## Ag5Sr [P6/mmm]
HSE06 results
mean atomic volume: 22.3 Å3/atom
observed: volume = 21.47 Å³/atom (diffraction)